Computed values

With DFT (LDA), we obtain for Ag (Fm-3m, #225) (+0.75% isotropic strain within the (111) plane) a calculated E_g of 0.00 eV. In the lab, unstrained Ag (Fm-3m) shows a band gap of 0 eV (a metal, no gap).

With DFT-HSE06, we obtain for In5TlS8 (Cm, #8) a calculated E_g of 2.56 eV.

With DFT-r2SCAN, we obtain for In4MgCaS8 (R3m, #160) a calculated E_g of 1.09 eV.

With DFT-PBEsol, we obtain for PbHfMg2 (P4/mmm, #123) (sheared by +2.25% between the [100] and [001] axes) a calculated E_g of 0.00 eV.

With DFT-HSE06, we obtain for orthorhombic InS (Pnnm) a calculated E_g of 1.60 eV. In experiments on InS (Pnnm), the band gap is 1.9 eV (orthorhombic).

With DFT-HSE06, we obtain for Si3C (R3m, #160) (at 7.5 GPa) a calculated E_g of 0.00 eV.

With DFT-HSE06, we obtain for ZnMoN2 (P63mc) a calculated E_g of 0.80 eV.

With DFT-HSE06, we obtain for Hg3CaF8 (Pm-3m, #221) a calculated E_g of 3.71 eV.

With DFT-r2SCAN, we obtain for Sr3SnOSe4 (Pca21) a calculated E_g of 2.24 eV.

Calculations on CuLa2N3 (Immm, #71) (ε_biax = +2.4% in the (100) plane, all other strains zero) with DFT-HSE06 yield a calculated E_g of 0.00 eV.

With HSE06+D3, we obtain for Al3In3Se2Te4 (Cm, #8) a calculated E_g of 1.92 eV.

With DFT-HSE06, we obtain for MoO5As (P4/n, #85) a calculated E_g of 2.81 eV.

Calculations on Ce2LaNa3Se6 (C2/m, #12) with DFT-HSE06 yield a calculated E_g of 2.88 eV.

Calculations on ZnCu2Ti (P4/mmm, #123) with DFT-r2SCAN yield a calculated E_g of 0.00 eV.

With DD-PBE0, we obtain for ZrGeO4 (Cmmm, #65) a calculated E_g of 3.56 eV.

With WC, we obtain for Bi2O2Se (I4/mmm) (+3.6% shear strain between [100] and [001]) a calculated E_g of 0.39 eV.

Calculations on Chevrel-phase Mo6SrSe8 with DFT-HSE06 yield a calculated E_g of 0.00 eV.

With DFT-HSE06, we obtain for C15H15FN2OS (Cc, #9) a calculated E_g of 3.30 eV.

Calculations on Sr2P2O7 (Pnma) with DFT-HSE06 yield a calculated E_g of 6.99 eV.

Calculations on Al2AgLi (P4/mmm, #123) with DFT-HSE06 yield a calculated E_g of 0.00 eV.

With vdW-DF, we obtain for ZrLiAg (P4/nmm) a calculated E_g of 0.00 eV.

Calculations on SmRbSe2 (R-3m, #166) with DFT-HSE06 (remark: 4f levels left out) yield a calculated E_g of 2.65 eV.

Calculations on MnK2Cl5 (I4mm, #107) with DFT-HSE06 yield a calculated E_g of 1.84 eV.

Calculations on Cu2BeCl4 (I-42m, #121) with DFT-HSE06 yield a calculated E_g of 4.04 eV.